CrRh2Pd (space group R-3m); r²SCAN + SOC; orbital moments (spins along a, Rh): 0.013 μB
ScBiFe2O6 (space group R3), no spin; rVV10+U (remark: doubtful: it includes the strain energy of another functional's geometry); energy relative to the ferromagnetic start: 2052 meV per Fe atom
BaGe/ZnO (10-10) contact; r2SCAN; interface energy: -1.33 J/m²
monoclinic BaBiAlSe4 (space group No. 11); r²SCAN+rVV10; volume: 29 Å³ per atom
monoclinic CaAg2PdF6 (space group No. 12); r²SCAN + SOC; valence spin splitting: 0.00 meV; valence spin splitting coefficient α: 0.00 eV Å; conduction spin splitting: 0.00 meV; conduction spin splitting coefficient α: 0.00 eV Å
t-zirconium oxide; r2SCAN; shear modulus: 70.5 GPa; Young's modulus: 188 GPa; Poisson ratio: 0.33; density: 6.04 g/cm³; hydrostatic bulk modulus: 182 GPa; universal anisotropy index: 4.2; vs measured: Young's modulus = 210 GPa (tetragonal, ceramic, approximate value, Y2O3-stabilised), Poisson's ratio = 0.31 (tetragonal, TZP ceramic), density = 6.1 g/cm³ (tetragonal, high-temperature form); ZrO2 (ZrO2 type, 7-coordinated, P21/c): bulk modulus = 210 GPa; ZrO2 (phase not stated): shear modulus = 95 GPa (ceramic, 298 K, dense, CaO-stabilised)
åkermanite-type Sr2CoSi2O7; r²SCAN+U and HSE06; static dielectric constant: 8; vs measured: static permittivity = 8.9 (polycrystal, microwave measurement)
CsNaGa2H8 (space group R-3); r2SCAN; field gradient's asymmetry (Ga): 0.00; quadrupole coupling size (Ga): 3.70 MHz; highest NQR line (Ga): 1.85 MHz
trigonal trimagnesium diphosphide (Mg3P2) (space group No. 164); BEEF-vdW; elastic Debye temperature: 428.9 K
monoclinic C12H22N2O3S (space group No. 7); r2SCAN; r2SCAN gap without the coupling: 3.80 eV
GaAl2CrS6 (space group C2/c); HSE06; theoretical band gap: 2.2 eV
tetragonal K4PtO4 (space group No. 87); HSE06; theoretical least direct gap: 1.24 eV
monoclinic Pt8Ga2Ge (space group No. 12); r2SCAN; colour CIELAB (L*): 80; colour CIELAB (a*): 1; colour CIELAB (b*): 3; colour CIELAB (C*): 4
cubic NiSnS (space group No. 198); r2SCAN; colour CIELAB (L*): 74; colour CIELAB (a*): 1; colour CIELAB (b*): -1; colour CIELAB (C*): 1
rhombohedral Sr3EuRhO6 (space group No. 167), (02-21)-oriented surface, top layer O, then SrEuO (out of SrEuO2) and O, from the bulk band edges; HSE06; surface ionization energy: 4.2 eV
orthorhombic La8ZnIn3 (space group No. 36); r2SCAN; plasma frequency: 1.25 eV; rms Fermi velocity: 1.29 ×10⁵ m/s; resistivity times mean free path: 44.2 ×10⁻¹⁶ Ω m²; lowest plasma frequency: 1.09 eV; highest plasma frequency: 1.43 eV; resistivity times mean free path along best axis: 33.9 ×10⁻¹⁶ Ω m²
monoclinic Ca2MgRhO6 (space group No. 14); r2SCAN; formation energy: -2.2 eV per atom
anorpiment (diarsenic trisulfide); r²SCAN+rVV10; elastic constant (C11): 54.6 GPa; elastic constant (C12): 20.7 GPa; elastic constant (C13): 2.2 GPa; elastic constant (C22): 30.0 GPa; elastic constant (C23): 6.9 GPa; elastic constant (C33): 28.1 GPa
tetragonal In5AlP4As2 (space group No. 115), Sn at the In position (next to 4 As), site fraction 1/20; WC (remark: doubtful: it includes the strain energy of another functional's geometry); substitution energy: 0.9 eV
Cu3SbTe2S2 (space group Cmm2); PBEsol; longitudinal speed of sound in a polycrystal: 3.771 km/s; transverse speed of sound in a polycrystal: 1.358 km/s; elastic Debye temperature: 161.8 K
rhombohedral La5Fe2B6 (space group No. 166); r2SCAN; formation energy: -0.3 eV per atom
hexagonal SrGaAsO (space group No. 186), holes; r²SCAN + SOC; highest power factor over relaxation time (with a coefficient of at least 100 microvolt per K, 300 K): 4.0 ×10¹⁰ W/(m K² s); highest power factor over relaxation time (with a coefficient of at least 100 microvolt per K, 600 K): 23 ×10¹⁰ W/(m K² s)
NaSrFeF6 (space group P212121); r²SCAN+U; isochoric specific heat at 298 K: 0.692 J/(g K)
wolframite-type indium orthotantalate, uniaxial strain ∥ [010]: +0.5%; r2SCAN; energy relative to the unstrained cell: 0.160 meV/atom; uniaxial stress, positive in tension: 0.847 GPa